Computed values

We ran r²SCAN+rVV10 on C12H9ClN2O4 (space group #2) and found that its mh at 4° to the (100) plane normal is 3.3 m_0, its effective mass of holes at an angle of 18° to [011] is 7.2 m_0 and its effective hole mass along a direction 23 degrees from the crystallographic b axis is 24 m_0.
We ran r²SCAN+SOC on Al5AgTe8 (space group #111) (remark: The undoped crystal's own electrons and holes change the coefficient by 10 μV/K or more up to 10¹⁸ per cm³ at 900 K, and the second set's often at heavier doping and lower temperature too. Those values hang on the gap, and on giving electrons and holes the same relaxation time. r2SCAN usually makes a gap too narrow. HSE06 gives these bands a gap of 1.63 eV) and found that its relaxation-time-normalized electrical conductivity of the undoped crystal parallel to the a axis at 900 K is 0.0075 ×10¹⁸ per Ω m s and its undoped electrical conductivity over relaxation time along the c axis at 900 K is 0.0024 ×10¹⁸ per Ω m s.
We ran DFT (r2SCAN) on Ca2CdAs2 (space group Cm) and found that its mean atomic volume is 25.0 A^3/atom. As measured, it has a volume of 25.00 Å³/atom (296 K, diffraction).
We ran DFT (r2SCAN) on monazite-type calcium selenate (space group #14) and found that its zz component of the Ca electric-field-gradient tensor in its principal axis system is 2.22 ×10²¹ V/m², its EFG asymmetry parameter η at the Ca site is 0.18, its absolute value of the nuclear quadrupole coupling constant of calcium is 2.19 MHz, its Ca NQR frequency ν_NQR (highest line) is 0.467 MHz, its zz component of the Se electric-field-gradient tensor in its principal axis system is -1.01 ×10²¹ V/m² and its EFG asymmetry parameter η at the Se site is 0.68.